Values from experiment

[experimental] HfC (B1, Fm-3m, 8 atoms per cell): volume of the conventional unit cell = 99.12 Å³
[experimental] Na3Li3Co2F12 (Ia-3d, Z = 8, diffraction): volume of the conventional unit cell = 1873 Å³
[experimental] YInO3 (hexagonal YMnO3 type, P63cm, Z = 6): volume of the conventional unit cell = 415.7 Å³
[experimental] BaO2 (I4/mmm, Z = 2, diffraction): volume of the conventional unit cell = 97.97 Å³
[experimental] Cu2H3ClO3 (Pnma, 36 atoms per cell, diffraction): volume of the conventional unit cell = 377.5 Å³
[experimental] IrBiSe (pyrite type, P213, Z = 4, 298 K, ordered): volume of the conventional unit cell = 248.9 Å³
[experimental] Hf2CuGe4 (Cmcm, 28 atoms per cell, diffraction): volume of the conventional unit cell = 464.1 Å³
[experimental] Nb3P (Ti3P type, P42/n, Z = 8): volume of the conventional unit cell = 522 Å³
[experimental] Co3Ta (α cP4, Pm-3m, Z = 1): volume of the conventional unit cell = 47.05 Å³
[experimental] LaOCl (P4/nmm, Z = 2): volume of the conventional unit cell = 116.8 Å³
[experimental] UVN2 (Pnma, Z = 4, diffraction): volume of the conventional unit cell = 185.2 Å³
[experimental] CaCO3 (R-3c, hexagonal axes, Z = 6, diffraction): volume of the conventional unit cell = 368.1 Å³